Calculated properties

Formula	Symmetry	Case	Method	Remark	Result	experiment
lithium plutonium chloride (Li2PuCl6)	P42/mnm	-	DFT-r2SCAN	-	magnitude of the Pu spin magnetic moment with spin-orbit coupling 3.67 Bohr magnetons; net spin moment μS from a spin-orbit calculation 3.84 μB per formula unit	-
neodymium iron silicide (NdFeSi2)	Cmcm	-	DFT-r2SCAN	-	shear modulus μ 70.7 GPa; modulus of elasticity 173 GPa; Poisson's ratio (μ) 0.22; ρ 6.00 g/cm3; bulk modulus 104 GPa; universal anisotropic index 0.17	-
alpha-Al2O3	R-3c	B on O's site	r2SCAN with HSE06 band edges	further charges may be stable	unpaired-electron count n_unp at a net charge of -3 0.00	-
Sc4As2S3	C2/m	-	r2SCAN+rVV10	-	computed band gap 0.00 eV	-
GaAs (110) [F-43m]/InGaO3 (11-20) [P63/mmc] heterostructure	-	-	r2SCAN+rVV10 with HSE06 band edges	-	VBO (GaAs relative to InGaO3) 2.83 eV; CBO (GaAs relative to InGaO3) 0.835 eV	-
Na4CuAuP2	C2/m	-	r2SCAN shifted to the HSE06 gap	-	computed blueshift of the absorption onset from the bandgap 0.28 eV; direct-transition absorption onset at α = 10 × 10⁴ cm⁻¹ 1.49 eV; limiting efficiency of a 0.5-micrometre-thick solar cell based on the direct absorption spectrum 26.4 %	-
SrLaIr4Ge4	Cmmm	-	HISS	-	computed band gap 0.00 eV	-
(100) intermetallic YPd2Sn2 surface	P4/nmm	6.6 Å film	DFT-r2SCAN	-	density of electronic states g(E) within roughly 0.2 eV on either side of the Fermi level 0.593 states/eV per atom	-
post-perovskite CaSnO3	-	at 600 K	DFT-r2SCAN	-	phonon thermal conductivity (κph) 6.1 W m-1 K-1; κL (isotopically pure) 6.1 W m-1 K-1; lattice thermal conductivity of a polycrystal with 100 nm grains 5.0 W m-1 K-1; lattice heat diffusivity 1.9 mm²/s; CV/V 3.18 MJ/(m³ K); heat-capacity-weighted anharmonic phonon linewidth as a percentage of frequency 3.3	-
Hf4GaO8	F-43m	-1% biaxial strain in the (001) plane	CHGNet 0.3.0 (machine-learned potential)	-	strain energy 0.359 meV per atom; mean in-plane stress (negative in compression) -0.401 GPa	-
copper indium telluride (CuIn3Te5)	P21	-	r2SCAN+rVV10	-	computed band gap 0.75 eV	-
Ti3V3Pd2	Pmm2	-	DFT-r2SCAN	-	volume 14.9 A^3/atom	-
calcium molybdenum ruthenium phosphide (CaMoRuP2)	I-4m2	-	DFT-r2SCAN	-	reflectivity (450 nm) 42 %; reflectivity (550 nm) 41 %; reflectivity (633 nm) 43 %; reflectivity (650 nm) 44 %	-
Li5SbO5	C2/m	electrons	HSE06 + spin-orbit coupling	-	maximum power factor divided by relaxation time at 300 K 3.1 ×10¹⁰ W/(m K² s); maximum power factor divided by relaxation time at 600 K 8.5 ×10¹⁰ W/(m K² s); maximum power factor divided by relaxation time at 900 K 15 ×10¹⁰ W/(m K² s)	-
calcium magnesium boride (CaMgB14)	Imma	Al replacing B (AlB), site 16j at 0.16 0.06 0.84	r2SCAN with HSE06 band edges	-	zero-phonon line for electron capture in charge state +1 1.30 eV; lattice relaxation energy for electron capture by the +1 charge state 0.36 eV; mean energy of the phonons coupled to electron capture by a center of charge +1 65 meV; HR factor S, lower limit (e⁻ capture, charge state +1) 5.5; classical barrier for nonradiative electron capture in the +1 charge state 0.62 eV; PL band maximum ħω_max for radiative capture of a CBM electron in charge state +1 0.94 eV	-
largely disordered Nb3Ba on amorphous ZrO2	-	-	r2SCAN with HSE06 band edges	a learned potential made the glass; doubtful	EF − Ev at the interface 4.382 eV	-
cesium niobium fluoride (CsNbF6)	R-3	-	r2SCAN shifted to the HSE06 gap	-	refractive index in the long-wavelength limit 1.53; clamped-ion dielectric permittivity ε(∞) 2.33; n(589 nm) 1.54; birefringence in the long-wavelength limit 0.013; Δn at 589 nm 0.013; Abbe coefficient 59	-
calcium carbide (CaC12)	P6/mmm	-	DFT-HSE06	-	computed band gap 0.00 eV	CaC12 (simple cubic): band gap 0 eV (a metal, no gap)
magnesium copper arsenide (MgCuAs)	P3m1	-	DFT-r2SCAN	-	volume 18.4 A^3/atom	MgCuAs (P4/nmm): volume 16.31 Å³/atom (diffraction)
intermetallic AgZn2Al	R-3m	-	DFT-r2SCAN	-	CIELAB lightness 93; colour parameter a* -1; colour coordinate b* 1; chroma (C*ab) 1	-
intermetallic Mg7Sn	I4/mmm	-	BEEF-vdW	doubtful: it includes the strain energy of another functional's geometry	heat of formation -0.04 eV atom⁻¹	-
Ba6Ge2O	P21/c	-	DFT-r2SCAN	-	heat of formation -1.00 eV atom⁻¹	-
BP (110) [F-43m] grown on MgB4 (101) [Pnma]	-	-	r2SCAN+rVV10	-	work of separation 1.90 J m-2; shortest film–substrate distance 1.90 Å; interface dipole potential 2.03 eV	-
intermetallic Be5Zr	P6/mmm	-	DFT-PBEsol	-	bulk modulus B0 130 GPa	-